First-principles data

CdSiN2 (space group Pna2_1) / r²SCAN+rVV10 / calculated direct band gap: 2.52 eV
TiInSeS (space group R3m) / PBEsol / ΔEf: -0.97 eV/atom
Nb3O7F (space group Cmmm) / r²SCAN + spin-orbit coupling / SOC-corrected r2SCAN band gap: 1.27 eV; vs experimental value: band gap 3.39 eV (powder, UV-Vis diffuse reflectance)
CoTiTaO6 (space group P42nm) / r²SCAN+U / volume: 10.3 Å^3/atom